DFT results

## ordered Pd2In0.5Ga0.5Al2 [C2/m], -2% uniaxial strain along [001]
HISS results
volume: 16.5 Å³ per atom

## NiTl2AsF6 [P-1]
r2SCAN+U results
volume: 16.4 Å³ per atom

## ScHf2Ru3 [P-3m1]
DFT (r2SCAN) results
absorption of a small sphere in water (400 to 700 nm): 12 μm²/μm³
absorption of a small sphere in water (700 to 1350 nm): 6.0 μm²/μm³

## AlGaAu2La [I-4m2]
DFT (r2SCAN) results
electrons per atom (filled shells, La 5d): 2.1
band centre from the Fermi level (filled shells, La 5d): -2.37 eV
electrons per atom (filled shells, La 4f): 0.2
band centre from the Fermi level (filled shells, La 4f): -1.81 eV
electrons per atom (filled shells, Au 5d): 9.5
band centre from the Fermi level (filled shells, Au 5d): -5.30 eV

## RuCoIr8 [P4/m]
DFT (r2SCAN) results
computed band gap: 0.00 eV

## RhSrGe [P4/nmm]
r2SCAN+rVV10 results
unscreened plasma energy of free electrons: 3.44 eV
least unscreened plasma energy over polarisations: 3.18 eV
lowest plasmon: 10.24 eV
plasmonic quality −ε1/ε2 at 633 nm: 0.28
sunlight absorbed by an opaque piece: 51 %
daylight through a 10 nm film: 42 %

## InTlK2Cl4 [P2/m]
hybrid DFT (HSE06) results
computed least direct gap: 3.97 eV
computed band gap with spin-orbit coupling: 3.80 eV
computed least direct gap with spin-orbit coupling: 3.85 eV

## (100) InCa2LiGe2 surface [Pnma], top layer LiCa, then CaIn
DFT (r2SCAN) results
surface energy: 0.87 J/m²

## Ba2Ag2ZnO2Se2 [Cmce], holes
HSE06 with spin–orbit coupling results
Seebeck coefficient at 900 K (doping 1e+18 per cm³): 661 μV/K
Seebeck coefficient at 900 K (doping 1e+19 per cm³): 463 μV/K
Seebeck coefficient at 900 K (doping 1e+20 per cm³): 272 μV/K
Seebeck coefficient at 900 K (doping 1e+21 per cm³): 114 μV/K

## europium [Im-3m]
BLYP results
longitudinal speed of sound: 2.04 km/s
transverse speed of sound: 1.18 km/s
Debye temperature: 103 K
measured: Eu (phase not stated): Debye temperature = 118 K (from elastic constants, at 0 K)

## InSbS [Cm], n-type carriers
r2SCAN with spin–orbit coupling results
remark: The undoped crystal's own electrons and holes change the coefficient by 10 μV/K or more up to 10¹⁸ per cm³ at 900 K, and the second set's often at heavier doping and lower temperature too. Those values hang on the gap, and on giving electrons and holes the same relaxation time. r2SCAN usually makes a gap too narrow. HSE06 gives these bands a gap of 1.22 eV
highest power factor over relaxation time (with a coefficient of at least 100 microvolt per K, 300 K): 4.3 ×10¹⁰ W/(m K² s)
highest power factor over relaxation time (with a coefficient of at least 100 microvolt per K, 600 K): 25 ×10¹⁰ W/(m K² s)

## C15H15ClO6 [P21]
r2SCAN+rVV10 results
electron density of states mass: 6.4 m_e
effective density of conduction states at 300 K: 4e+20 per cm³
distance to the next conduction band: 0.00 eV
hole mass: 16 m_e
hole density of states mass: 9.9 m_e
effective density of valence states at 300 K: 7.8e+20 per cm³

## ordered Ge0.75Si0.25 [P21/m], gallium on the germanium site (site 4 of 6), 1 in 24
DFT-PBEsol results
substitution energy: 0.22 eV

## melt-quenched amorphous Se0.55Te0.22In0.16As0.07
r2SCAN+rVV10 results
remark: a learned potential made the glass
harmonic heat capacity (100 K): 0.200 J/(g K)
harmonic heat capacity (150 K): 0.229 J/(g K)
harmonic heat capacity (200 K): 0.242 J/(g K)
harmonic heat capacity (250 K): 0.249 J/(g K)
harmonic heat capacity (300 K): 0.253 J/(g K)
harmonic heat capacity (400 K): 0.257 J/(g K)

## ordered ScAs0.8P0.2 [I4/m]
DFT (r2SCAN) results
elastic constant (C11): 196 GPa
elastic constant (C12): 49.4 GPa
elastic constant (C13): 36.5 GPa
elastic constant (C33): 208 GPa
elastic constant (C44): 50.0 GPa
elastic constant (C66): 63.0 GPa

## Pb2CrO5 [C2/m]
DFT (r2SCAN) results
energy above hull: 0.0 meV/atom
cohesive energy: 4.59 eV/atom
density: 6.98 g/cm³
formation energy with spin-orbit coupling: -1.595 eV/atom
measured: density = 7.073 g/cm³ (phoenicochroite, from unit cell, X-ray), formation enthalpy = -1172 kJ/mol (298.15 K, acid solution calorimetry)